## CsFeSe₃Ti (space group P2₁/m)
r2SCAN+rVV10 results
iron 3d density of states at the Fermi energy per eV per iron atom: 0.53
titanium 3d density of states at the Fermi energy per eV per titanium atom: 0.79
selenium 4p density of states at the Fermi energy per eV per selenium atom: 0.058

## Na2UNp2Se6 (space group C2/m)
HSE results
calculated bandgap: 1.3 eV

## MgPtSn₂ (space group R3̄m)
r²SCAN results
formation energy per atom: -0.6 eV per atom

## α-mercury(II) chromate
r²SCAN results
atomic volume: 14 Å3/atom

## film of tetragonal Nb₃B₂(100) on cubic Ag(100), coincidence cell 2
r2SCAN+rVV10 results
work of separation: 2.67 J/m^2
minimum atom–atom distance between film and substrate: 2.38 Å
work function of Nb₃B₂ minus that of Ag: -0.305 eV

## Si2N2O (space group Cmc21), vacancy of O next to a vacancy of Si
HSE results
remark: the host may rearrange around v_O–v_Si(+2); a lower state of v_O–v_Si(+2) may be missing
magnetic moment (q = +2): 0 μ_B

## CuPd₃Y₄ (space group Pmm2)
r²SCAN results
lightness (L*): 77
color coordinate a*: -2
CIELAB yellow-blue coordinate b*: 9
chroma (C*ab): 9

## BaGa₁₂Pd₆ (space group R3̄m)
r²SCAN results
size of the Pd NMR quadrupolar coupling CQ: 15.4 MHz
highest nuclear quadrupole resonance frequency of palladium: 4.60 MHz

## (101̄) Cd₂Hg₂Se₅Zn surface (space group C2)
r2SCAN+rVV10 results
E_vac − E_VBM: 5.6 eV

## pseudobrookite cobalt dititanate
HSE results
remark: without scattering by spins
BTE-calculated a-axis lattice thermal conductivity κL at T = 300 K at the HSE06 level: 8.93 W/(m K)
phononic thermal conductivity κph parallel to the crystallographic b axis at 300 K from the BTE at the HSE06 level: 7.83 W/(m K)
c-axis lattice thermal conductivity at 300 K from the Boltzmann transport equation with HSE06: 7.68 W/(m K)
direction-averaged LTC in the isotopically pure limit at 300 K (phonon BTE at the HSE06 level): 8.16 W/(m K)
largest principal value of the lattice thermal conductivity tensor at 300 K (HSE06, phonon BTE): 8.93 W/(m K)
experiment: thermal conductivity = 3.045 W/(m K) (polycrystal, 295 K, transient plane source)

## BaN₂Si (space group Cmce), Fe_Si center
r2SCAN with HSE06 band edges results
spectral width of the emission at T = 300 K (e⁻ capture, initial q = 0): 0.60 eV

## film of rhombohedral Pd₂₀Te₇(112̄0) on orthorhombic Ni₂Si(100)
r2SCAN+rVV10 results
work of separation: 3.02 J/m^2
minimum atom–atom distance between film and substrate: 2.41 Å
work function of Pd₂₀Te₇ minus that of Ni₂Si: 0.31 eV

## CaMg₃O₄ (space group Pmmm)
r2SCAN shifted to the HSE06 gap results
long-wavelength limit of the optical refractive index n∞: 1.75
electronic part of the relative permittivity (εel): 3.07
index of refraction at 589 nm: 1.77
zero-frequency electronic birefringence Δn(0): 0.014
birefringence at a wavelength of 589 nm: 0.014
constringence: 54

## Ca₅O₆Zn (space group C2/m), Cl_O center, Wyckoff site 8j, x = 0.24, y = 0.34, z = 0.75, optimal growth conditions for forming the defect
r2SCAN with HSE06 band edges results
remark: further charges may be stable
E_f(q = -1, EF = E_VBM): 8.59 eV

## Ag₂F₇V (space group C2/c)
r²SCAN results
distance between the nearest vanadium and fluorine atoms: 1.78 Å
distance between the nearest silver and fluorine atoms: 2.17 Å

## AgLiS₆Ta₂ (space group R3)
r²SCAN results
lowest optical phonon frequency at Γ (imaginary shown as negative): 47.80 1/cm